Simulation summary

We ran r2SCAN on Li2Ti3NbN6 (space group C2/m) and found that its mean atomic volume is 9.5 A^3/atom.
When HfO2 (space group P-3m1) is calculated with HSE06+D3(BJ), the mean atomic volume is 13.6 A^3/atom. Experiment gives HfO2 (P21/c) a volume of 11.53 Å³/atom (diffraction).
When Cs2RuI2F4 (space group C2/m) is calculated with r²SCAN+rVV10, the electron effective mass is 9.00 m_e.
We ran r2SCAN on Sr2Ca2Pb2P2BiSb (space group Cm) and found that its lowest q = 0 optical phonon frequency ν_opt (minus sign if imaginary) is 33.78 cm-1.